| formula | space group | system | theory | remark | result | observed |
|---|---|---|---|---|---|---|
| NbO₅V | #12 | - | r²SCAN | - | bulk modulus 108 GPa | - |
| K2Na2IrO4 | P21/c | - | r²SCAN | - | cohesive energy with spin-orbit coupling 3.84 eV/atom | - |
| CmS2Br2 | C2/m | - | HSE | - | computed band gap 2.27 eV | - |
| TlBa4Bi3O12 | C2/m | - | r²SCAN | - | field gradient Vzz (Tl) 2.69 ×10²¹ V/m²; field gradient's asymmetry (Tl) 0.88 | - |
| NiPt₂Zn | #65 | - | r²SCAN | - | resistivity times mean free path along worst axis 9.65 ×10⁻¹⁶ Ω m²; spin polarisation of current 19 % | - |
| B₆P | #166 | Si_P, at the defect's most favorable μ limit | r²SCAN with HSE06 band edges | further charges may be stable | formation energy with Fermi level at valence band top (charge -1) 1.37 eV | - |
| IO₆SrY | #163 | - | HSE | - | computed band gap 4.59 eV | - |
| CdSSeZn | #8 | -1% (001) biaxial strain | Stillinger-Weber (force field) | - | volume 23.5 Å³/atom | - |
| FePV | #62 | - | r²SCAN | - | vibrational free energy (50 K) 55 meV/atom; vibrational free energy (100 K) 54 meV/atom; vibrational free energy (200 K) 45 meV/atom; vibrational free energy (298 K) 29 meV/atom; vibrational free energy (600 K) -62 meV/atom; vibrational free energy (1000 K) -239 meV/atom | - |
| Co₃NiSn₂ | #123 | - | r²SCAN | - | formation energy 0.27 eV/atom | - |
| K3MnIn3Br8 | R-3m | - | r²SCAN+U+rVV10 | - | site moments (Mn) 4.59 μB | - |
| CuF₃ | #12 | - | PET-OMat-S+D3(BJ) (machine-learned potential) | - | volume 12.6 Å³/atom | - |
| As₄Hf₂Pd | #115 | strained +2.25% in shear between [110] and [001] | sX-LDA | - | computed band gap 0.00 eV | - |
| AuGe₃Sr | #107 | - | GGA-PBEsol | - | volume 21.2 Å³/atom | - |
| C10H16N2O4 | P21/c | - | HSE | - | computed least direct gap 4.47 eV; computed band gap with spin-orbit coupling 4.39 eV | - |
| Cd₂O₄Si | #139 | - | r²SCAN | - | bulk modulus 203 GPa | Cd2O4Si (Fddd): bulk modulus 119.5 GPa (by diffraction, on a single crystal) |